Simulation summary

| Crystal | Space group | Method | Result | experimental value |
|---|---|---|---|---|
| Pd6AgSb | P4/mmm | DFT (r2SCAN) | stiffness matrix element C11 238 GPa; stiffness matrix element C12 96.8 GPa; stiffness matrix element C13 149 GPa; stiffness matrix element C33 188 GPa; stiffness matrix element C44 56.9 GPa; stiffness matrix element C66 4.6 GPa | - |
| C8H18N2S | P-1 | r2SCAN+rVV10 | stiffness matrix element C45 -0.4 GPa; stiffness matrix element C46 0.0 GPa; stiffness matrix element C56 0.3 GPa | - |
| Er2CoGe2 | C2/m | DFT (r2SCAN) | stiffness matrix element C46 8.9 GPa | - |
| Fe4Nb2O9 | Cc | r2SCAN+U | stiffness matrix element C11 247 GPa; stiffness matrix element C12 139 GPa; stiffness matrix element C13 121 GPa; stiffness matrix element C22 244 GPa; stiffness matrix element C23 117 GPa; stiffness matrix element C33 242 GPa | - |
| CaMo2O5(SeO3)2 | P-1 | r2SCAN+rVV10 | stiffness matrix element C11 148 GPa; stiffness matrix element C12 21.3 GPa; stiffness matrix element C13 48.8 GPa; stiffness matrix element C22 45.5 GPa; stiffness matrix element C23 24.9 GPa; stiffness matrix element C33 89.5 GPa | - |
| Sb4S3 | R-3m | r2SCAN+rVV10 | stiffness matrix element C11 88.6 GPa; stiffness matrix element C12 34.8 GPa; stiffness matrix element C13 23.2 GPa; stiffness matrix element C33 29.7 GPa; stiffness matrix element C44 20.2 GPa; stiffness matrix element C14 -9.3 GPa | - |
| CuAu-ordered CuAlS2 | - | DFT (r2SCAN) | stiffness matrix element C11 158 GPa; stiffness matrix element C12 44.4 GPa; stiffness matrix element C13 71.6 GPa; stiffness matrix element C33 117 GPa; stiffness matrix element C44 49.5 GPa; stiffness matrix element C66 21.8 GPa | - |
| PtRhO4 | P2/m | DFT (r2SCAN) | stiffness matrix element C46 -15.1 GPa | - |
| Heusler Fe2VSi | - | DFT (r2SCAN) | stiffness matrix element C11 351 GPa; stiffness matrix element C12 138 GPa; stiffness matrix element C44 151 GPa | - |
| InSb2Se | Pm | r2SCAN+rVV10 | stiffness matrix element C46 0.4 GPa | - |
| L12 FePd3 | Pm-3m | DFT (r2SCAN) | stiffness matrix element C11 249 GPa; stiffness matrix element C12 157 GPa; stiffness matrix element C44 100 GPa | C11 = 206 GPa (L12 ordered (Cu3Au type), 80 K), C44 = 90 GPa (L12 ordered (Cu3Au type), 80 K) |
| Tl2In3I5 | C2/m | r2SCAN+rVV10 | stiffness matrix element C46 -7.6 GPa | - |